{"formula": "RuCs2Cl2F4", "sg": "Fmmm", "xc": "r²SCAN shifted to the HSE06 gap", "refractive index at 589 nm (along a)": 1.83, "refractive index at 589 nm (along b)": 1.66, "refractive index at 589 nm (along c)": 1.63}
{"formula": "amorphous 58.2SiO2·24.1B2O3·17.7Na2O", "xc": "r²SCAN+rVV10", "remark": "a learned potential made the glass", "longitudinal speed of sound [km/s]": 4.89, "transverse speed of sound [km/s]": 2.88}
{"formula": "Nb2TiC2", "sg": "C2/c", "xc": "r2SCAN", "volume [Å³/atom]": 12.9}
{"formula": "RhMnSrGe2", "sg": "I-4m2", "xc": "r2SCAN", "mean Bader charge (Sr) [e]": 1.38, "mean Bader charge (Mn) [e]": 0.58, "mean Bader charge (Rh) [e]": -0.76, "mean Bader charge (Ge) [e]": -0.59}
{"formula": "CaFeCoSi2", "sg": "I-4m2", "xc": "r2SCAN", "remark": "metallic, and in good metals electrons carry most of the heat", "bulk over shear modulus": 1.40, "longitudinal sound speed [km/s]": 6.61, "transverse sound speed [km/s]": 4.00, "mean sound speed [km/s]": 4.42, "Debye temperature [K]": 532, "minimum lattice thermal conductivity [W/(m K)]": 1.3}
{"formula": "YLiS2", "sg": "I4_1/amd", "case": "biaxial ε_∥ = +1.6%, (001) plane", "xc": "r2SCAN", "calculated band gap [eV]": 2.41}
{"formula": "Ga2Ag2GeO6", "sg": "C2/m", "xc": "r2SCAN", "electrons per atom (filled shells, Ge 4s)": 0.6, "band centre from the valence band top (filled shells, Ge 4s) [eV]": -8.47, "electrons per atom (filled shells, Ge 4p)": 0.9, "band centre from the valence band top (filled shells, Ge 4p) [eV]": -5.42, "electrons per atom (filled shells, O 2p)": 5.0, "band centre from the valence band top (filled shells, O 2p) [eV]": -3.84}
{"formula": "Sc6Au5In", "sg": "Immm", "xc": "r2SCAN", "permittivity at 633 nm (ε1)": -0.57, "permittivity at 633 nm (ε2)": 9.2}
{"formula": "Y6Sb3PSe2", "sg": "C2/m", "xc": "r²SCAN+rVV10", "states at Fermi level with spin-orbit coupling [per eV per atom]": 0.31}
{"formula": "VNa8P4", "sg": "Fd-3m", "xc": "r2SCAN", "plasma frequency [eV]": 0.95, "rms Fermi velocity [×10⁵ m/s]": 2.14, "resistivity times mean free path [×10⁻¹⁶ Ω m²]": 120, "spin polarisation of current [%]": 100}
{"formula": "Na2Mn(SO4)2·2H2O", "sg": "P2_1/c", "xc": "r²SCAN+U shifted to the HSE06 gap", "onset of direct absorption at 1 per μm [eV]": 6.54, "calculated onset above band gap [eV]": 0.59, "onset of direct absorption at 10 per μm [eV]": 8.60, "direct absorption at 589 nm [per μm]": 0.00, "efficiency of an ideal solar cell 0.5 μm thick by direct absorption [%]": 0.0}
{"formula": "Ca5Pu3N8", "sg": "R-3m", "xc": "r2SCAN", "mean Bader basin volume (Ca) [Å³]": 12.2, "mean Bader basin volume (Pu) [Å³]": 16.2, "mean Bader basin volume (N) [Å³]": 15.9}
{"formula": "AlMoTi4", "sg": "Cmmm", "xc": "isotropic Eliashberg theory in r²SCAN", "superconducting temperature by isotropic Eliashberg theory [K]": 1.2}
{"formula": "D019 MoCo3", "sg": "P63/mmc", "experimental value": "formation enthalpy = -21.2 kJ/mol (298 K, solid-electrolyte emf data)", "xc": "vdW-DF-C09", "remark": "doubtful: it includes the strain energy of another functional's geometry", "formation energy [eV/atom]": -0.12}
{"formula": "CoKRb2H6", "sg": "Fm-3m", "xc": "r²SCAN+rVV10", "electron effective mass [m_e]": 0.81}
{"formula": "SnZn2Au", "sg": "Cm", "xc": "r2SCAN", "absorption of a small sphere in water (400 to 700 nm) [μm²/μm³]": 11, "absorption of a small sphere in water (700 to 1350 nm) [μm²/μm³]": 2.7}
{"formula": "Pr5Si2O17Se3F", "sg": "P-1", "case": "Zr on the Pr site, most favourable growth environment for this defect, position 2i, (x, y, z) = (0.35, 0.47, 0.26)", "xc": "r²SCAN with HSE06 band edges", "formation energy with Fermi level at valence band top (charge +1) [eV]": -0.98, "formation energy with Fermi level at valence band top (charge 0) [eV]": 2.61, "formation energy with Fermi level at valence band top (charge -1) [eV]": 5.77}
{"formula": "PdIr3Hf4", "sg": "Pm", "xc": "r2SCAN", "calculated band gap with spin-orbit coupling [eV]": 0.00}
{"formula": "ordered Sn0.75Ge0.25Te", "sg": "P2/c", "xc": "r2SCAN", "shortest distance from Sn to its first shell of neighbours [Å]": 3.056, "longest distance from Sn to its first shell of neighbours [Å]": 3.394}
{"formula": "cadmium pyroborate", "sg": "P-1", "case": "H interstitial, in the growth limit that most favours this defect", "xc": "r²SCAN with HSE06 band edges", "formation energy with Fermi level in mid gap [eV]": 0.36}
{"formula": "GaPO3S", "sg": "P1", "case": "holes", "xc": "r²SCAN with spin–orbit coupling", "Seebeck coefficient at 300 K (doping 1e+18 per cm³) [μV/K]": 714, "Seebeck coefficient at 300 K (doping 1e+19 per cm³) [μV/K]": 516, "Seebeck coefficient at 300 K (doping 1e+20 per cm³) [μV/K]": 319, "Seebeck coefficient at 300 K (doping 1e+21 per cm³) [μV/K]": 137}
{"formula": "sodium orthogermanate", "sg": "P-1", "xc": "r2SCAN", "energy above hull [meV/atom]": 0.0, "cohesive energy [eV/atom]": 4.05, "density [g/cm³]": 3.14}
{"formula": "Sc2N", "sg": "I4_1/amd", "xc": "PBEsol", "bulk modulus [GPa]": 119}
{"formula": "C16H11BrO", "sg": "P21/c", "case": "at 3 GPa", "xc": "HISS", "calculated smallest direct gap [eV]": 2.677}
{"formula": "Mg2SSe", "sg": "Fmmm", "xc": "HSE06@PBE", "calculated band gap [eV]": 3.04}
{"formula": "Ga2SeS", "sg": "R3m", "case": "+1% uniaxial strain along [1-100], other dimensions held", "xc": "r²SCAN+D3(BJ)", "lowest optical phonon at the zone centre (negative if imaginary) [cm⁻¹]": 19.94}
{"formula": "Y3Ni2RhSb3", "sg": "I-4m2", "case": "neutral Y vacancy, Y-rich", "xc": "r2SCAN", "formation energy [eV]": 4.31}
{"formula": "Ag4TeS", "sg": "Imma", "xc": "r2SCAN", "colour CIELAB (L*)": 60, "colour CIELAB (a*)": 5, "colour CIELAB (b*)": 2, "colour CIELAB (C*)": 6}
{"formula": "AlRu5Ti4", "sg": "P4/mmm", "xc": "r2SCAN", "interband ε2 (3 eV)": 28, "interband ε2 (5 eV)": 13}
{"formula": "In3Sc2YSe6", "sg": "C2/m", "case": "Pb on the In site (site 1 of 2), on 1 of 9 sublattice sites", "xc": "r2SCAN", "net spin moment of the cell [μB]": 1, "largest spin moment on one atom [μB]": 0.294}
{"formula": "SnAl3RuNi4La6", "sg": "P-6m2", "xc": "r2SCAN", "mean Bader charge (La) [e]": 1.20, "mean Bader charge (Ni) [e]": -1.29, "mean Bader charge (Ru) [e]": -1.25, "mean Bader charge (Al) [e]": 0.33, "mean Bader charge (Sn) [e]": -1.81}
{"formula": "InSm3S6(100) surface", "sg": "Pnnm", "case": "top layer a half-occupied layer of S, then S, from the bulk band edges", "xc": "r2SCAN", "remark": "4f levels left out", "surface ionization energy [eV]": 6.06}